Computed values

copper platinum antimonide CuPtSb in Cmce, (001) slab, 6.4 Å thin film | HSE06 | D(E) averaged from about 0.2 eV below to about 0.2 eV above EF 0.376 states/eV per atom
Sc4BS3 in Cmmm | r2SCAN | D(E) averaged from about 0.2 eV below to about 0.2 eV above EF 0.247 states/eV per atom
InSb2Te4, two-dimensional crystal, 2L, θ = 180°, Te aligned over a deeper Te atom | rev-vdW-DF2 (remark: doubtful) | D(E) averaged from about 0.2 eV below to about 0.2 eV above EF 0.501 states/eV per atom
lanthanum iridium germanide La4Ir3Ge in Pmm2, at 6 GPa | PBEsol | D(E) averaged from about 0.2 eV below to about 0.2 eV above EF 0.537 states/eV per atom
Y-Zn-Al compound YZn2Al in P6_3/mmc, lattice parameters set to YPd2Al values | BLYP | D(E) averaged from about 0.2 eV below to about 0.2 eV above EF 0.223 states/eV per atom
W2CuRh in Pmm2 | PBEsol | D(E) averaged from about 0.2 eV below to about 0.2 eV above EF 0.668 states/eV per atom | avg. Fermi velocity vF 4.141 10⁵ m/s | Hill shear modulus 82.80 GPa | isotropic Young's modulus in the Voigt–Reuss–Hill (VRH) scheme 226.5 GPa | orientationally averaged unscreened plasma frequency 5.195 eV | ρ0λ averaged over transport directions 9.008 10⁻¹⁶ Ω m²
lead palladium oxide Pb2PdO3 in Immm | vdW-DF-cx | D(E) averaged from about 0.2 eV below to about 0.2 eV above EF 0.145 states/eV per atom
tungsten niobium carbide W2Nb2C3 in C2/m | r2SCAN | D(E) averaged from about 0.2 eV below to about 0.2 eV above EF 0.362 states/eV per atom
W-Ir compound WIr in Cmmm, lattice parameters set to VIr values | rev-vdW-DF2 | D(E) averaged from about 0.2 eV below to about 0.2 eV above EF 0.723 states/eV per atom | avg. Fermi velocity vF 4.089 10⁵ m/s
cadmium zinc antimonide Cd2ZnSb2 in P3m1 | PBEsol | D(E) averaged from about 0.2 eV below to about 0.2 eV above EF 0.295 states/eV per atom | Hill shear modulus 14.64 GPa | isotropic Young's modulus in the Voigt–Reuss–Hill (VRH) scheme 40.20 GPa | c11 69.83 GPa | c12 50.24 GPa | c13 37.29 GPa
Ni-Pt compound NiPt in R-3m | LDA | D(E) averaged from about 0.2 eV below to about 0.2 eV above EF 1.707 states/eV per atom | avg. Fermi velocity vF 2.852 10⁵ m/s | spin polarization near EF -55.22 % | highest spin moment of any atom 0.721 Bohr magnetons [experimental value: Ni0.5Pt0.5 (alloy, Fm-3m): ordered moment 0.28 μB (for Ni, magnetic diffuse neutron scattering)]
Ni2Ga2Sn in P-3m1, -4.5% biaxial strain in the (0001) plane | r2SCAN-L | D(E) averaged from about 0.2 eV below to about 0.2 eV above EF 0.295 states/eV per atom | strain energy 40.77 meV atom⁻¹ | mean in-plane normal stress in the tension-positive convention -8.800 GPa